Mg2Co3O8 (P-1) by r2SCAN+U -> isochoric heat capacity (50 K) 13 J/(mol K), isochoric heat capacity (100 K) 57 J/(mol K), isochoric heat capacity (200 K) 160 J/(mol K), isochoric heat capacity (298 K) 225 J/(mol K), isochoric heat capacity (600 K) 292 J/(mol K), isochoric heat capacity (1000 K) 312 J/(mol K)
FeYTeO6 (P-31c) by r2SCAN+U -> isochoric heat capacity (50 K) 20.7 J/(mol K), isochoric heat capacity (100 K) 62.1 J/(mol K), isochoric heat capacity (200 K) 128.7 J/(mol K), isochoric heat capacity (298 K) 166.5 J/(mol K), isochoric heat capacity (600 K) 206.1 J/(mol K), isochoric heat capacity (1000 K) 217.8 J/(mol K)
MoAl12 (Im-3) by r²SCAN -> isochoric heat capacity (50 K) 34 J/(mol K), isochoric heat capacity (100 K) 140 J/(mol K), isochoric heat capacity (200 K) 254 J/(mol K), isochoric heat capacity (298 K) 289 J/(mol K), isochoric heat capacity (600 K) 315 J/(mol K), isochoric heat capacity (1000 K) 321 J/(mol K)
orthorhombic As2O5 by r²SCAN -> isochoric heat capacity (50 K) 12.6 J/(mol K), isochoric heat capacity (100 K) 39.9 J/(mol K), isochoric heat capacity (200 K) 88.2 J/(mol K), isochoric heat capacity (298 K) 118.3 J/(mol K), isochoric heat capacity (600 K) 155.4 J/(mol K), isochoric heat capacity (1000 K) 166.6 J/(mol K) [expt.: heat capacity 116.5 J/(mol K)]
SnMnCaO4 (Imma) by r2SCAN+U -> isochoric heat capacity (50 K) 19.6 J/(mol K), isochoric heat capacity (100 K) 57.4 J/(mol K), isochoric heat capacity (200 K) 112.7 J/(mol K), isochoric heat capacity (298 K) 139.3 J/(mol K), isochoric heat capacity (600 K) 164.5 J/(mol K), isochoric heat capacity (1000 K) 170.8 J/(mol K)
Mo2NaCs3O8 (P-3m1) by r²SCAN -> isochoric heat capacity (50 K) 122 J/(mol K), isochoric heat capacity (100 K) 189 J/(mol K), isochoric heat capacity (200 K) 251 J/(mol K), isochoric heat capacity (298 K) 283 J/(mol K), isochoric heat capacity (600 K) 325 J/(mol K), isochoric heat capacity (1000 K) 340 J/(mol K) [expt.: heat capacity 296.2 J/(mol K) for Mo2NaCs3O8 (glaserite type, powder, 298 K, thermal-relaxation calorimetry)]
A15 Nb3Pt (Pm-3n) by r²SCAN -> isochoric heat capacity (50 K) 36.4 J/(mol K), isochoric heat capacity (100 K) 71.2 J/(mol K), isochoric heat capacity (200 K) 90.8 J/(mol K), isochoric heat capacity (298 K) 95.6 J/(mol K), isochoric heat capacity (600 K) 98.8 J/(mol K), isochoric heat capacity (1000 K) 99.2 J/(mol K)
ZrTeO5 (C2/c) by r²SCAN -> isochoric heat capacity (50 K) 14.0 J/(mol K), isochoric heat capacity (100 K) 49.0 J/(mol K), isochoric heat capacity (200 K) 100.1 J/(mol K), isochoric heat capacity (298 K) 127.4 J/(mol K), isochoric heat capacity (600 K) 158.9 J/(mol K), isochoric heat capacity (1000 K) 168.7 J/(mol K)
Na3GaB4O9 (P21/m) by r²SCAN -> isochoric heat capacity (50 K) 34 J/(mol K), isochoric heat capacity (100 K) 102 J/(mol K), isochoric heat capacity (200 K) 194 J/(mol K), isochoric heat capacity (298 K) 257 J/(mol K), isochoric heat capacity (600 K) 355 J/(mol K), isochoric heat capacity (1000 K) 394 J/(mol K)
Sr4N2HBr (R-3m) by r²SCAN -> isochoric heat capacity (50 K) 54.4 J/(mol K), isochoric heat capacity (100 K) 109.6 J/(mol K), isochoric heat capacity (200 K) 155.2 J/(mol K), isochoric heat capacity (298 K) 174.4 J/(mol K), isochoric heat capacity (600 K) 192.0 J/(mol K), isochoric heat capacity (1000 K) 196.8 J/(mol K)
C7H10O5 (P1) by r2SCAN+rVV10 -> isochoric heat capacity (50 K) 44 J/(mol K), isochoric heat capacity (100 K) 77 J/(mol K), isochoric heat capacity (200 K) 125 J/(mol K), isochoric heat capacity (298 K) 180 J/(mol K), isochoric heat capacity (600 K) 323 J/(mol K), isochoric heat capacity (1000 K) 420 J/(mol K)
Ba8Te4Se3S (R-3m) by r2SCAN+rVV10 -> isochoric heat capacity (50 K) 230 J/(mol K), isochoric heat capacity (100 K) 341 J/(mol K), isochoric heat capacity (200 K) 382 J/(mol K), isochoric heat capacity (298 K) 392 J/(mol K), isochoric heat capacity (600 K) 397 J/(mol K), isochoric heat capacity (1000 K) 398 J/(mol K)